{"compound": "Y2TiIn2", "space_group": "Immm, no. 71", "method": "AM05", "remark": "doubtful: it includes the strain energy of another functional's geometry", "formation energy per atom [eV per atom]": -0.26}
{"compound": "KGdP2O7·2H2O", "space_group": "P2_1/c, no. 14", "method": "r2SCAN meta-GGA", "formation energy per atom [eV per atom]": -2.23}
{"compound": "LiMoS2", "space_group": "P-1", "method": "r²SCAN+rVV10", "formation energy per atom [eV per atom]": -1.15}
{"compound": "NbP", "space_group": "I4_1md, no. 109", "method": "r2SCAN meta-GGA", "formation energy per atom [eV per atom]": -1.11}
{"compound": "Zr2Ga", "space_group": "I4/mcm, no. 140", "method": "vdW-DF2", "formation energy per atom [eV per atom]": -0.33, "experiment": "formation enthalpy -160 kJ/mol (by direct synthesis calorimetry)"}
{"compound": "CaYRh2", "space_group": "P4/mmm, no. 123", "method": "PET-OMat-S (machine-learned potential)", "formation energy per atom [eV per atom]": -0.60}
{"compound": "Sm2Mn3Cu9P7", "space_group": "P-6, no. 174", "method": "r2SCAN meta-GGA", "formation energy per atom [eV per atom]": -0.58}
{"compound": "NaMgF3", "space_group": "Pnma, no. 62", "method": "r2SCAN meta-GGA", "formation energy per atom [eV per atom]": -3.51, "experiment": "formation enthalpy -1702 kJ/mol (powder, 298 K, precipitation calorimetry)"}
{"compound": "Ca3MgTe4", "space_group": "Cmmm, no. 65", "method": "r²SCAN+rVV10", "formation energy per atom [eV per atom]": -1.67}
{"compound": "Ca2PdGa3Al4", "space_group": "P-4m2, no. 115", "method": "WC", "formation energy per atom [eV per atom]": -0.45}
{"compound": "Sr2Mg2Au2Si3Ge", "space_group": "C2, no. 5", "method": "WC", "formation energy per atom [eV per atom]": -0.57}
{"compound": "Sc3As2S", "space_group": "P-3m1, no. 164", "method": "r2SCAN meta-GGA", "formation energy per atom [eV per atom]": -1.80}
{"compound": "Ti4TaRu5", "space_group": "P4/mmm, no. 123", "method": "r²SCAN+SOC", "formation energy per atom [eV per atom]": -0.76}
{"compound": "Hf2C3", "space_group": "Cmcm, no. 63", "method": "r2SCAN meta-GGA", "formation energy per atom [eV per atom]": -0.22}
{"compound": "C34H42Cl2N2", "space_group": "P-1, no. 2", "method": "r²SCAN+rVV10", "formation energy per atom [eV per atom]": -0.10}
{"compound": "La2YMg", "space_group": "P4mm, no. 99", "method": "r2SCAN meta-GGA", "formation energy per atom [eV per atom]": -0.05}
{"compound": "Zr8Pt2CuNi", "space_group": "I4/mmm, no. 139", "method": "r²SCAN+rVV10", "formation energy per atom [eV per atom]": -0.47}
{"compound": "TlPtPO6", "space_group": "P312, no. 149", "method": "vdW-DF2", "remark": "doubtful: it includes the strain energy of another functional's geometry", "formation energy per atom [eV per atom]": -1.03}
{"compound": "Au9Zn2", "space_group": "C2/m, no. 12", "method": "r2SCAN meta-GGA", "formation energy per atom [eV per atom]": -0.10}
{"compound": "Ca2Y4Au4ZnAgIn6", "space_group": "Imm2, no. 44", "method": "HSE06 hybrid DFT", "formation energy per atom [eV per atom]": -0.71}
{"compound": "Pd5Cu2Al", "space_group": "Pbam", "method": "r2SCAN meta-GGA", "formation energy per atom [eV per atom]": -0.40}
{"compound": "cinnabar (HgS)", "method": "vdW-DF-cx", "formation energy per atom [eV per atom]": -0.41, "experiment": "formation enthalpy -58.6 kJ/mol (red, 298 K)"}
{"compound": "LiLa2TaS4O2", "space_group": "P1, no. 1", "method": "r2SCAN meta-GGA", "formation energy per atom [eV per atom]": -2.42}
{"compound": "SrCaZr2O6", "space_group": "I-42m, no. 121", "method": "MACE-MPA-0 (machine-learned potential)", "formation energy per atom [eV per atom]": -3.37}